The electron affinity is 9.4 kJ/mol for Nd, 11 kJ/mol for Eu, 20 kJ/mol for Gd and 13 kJ/mol for Tb.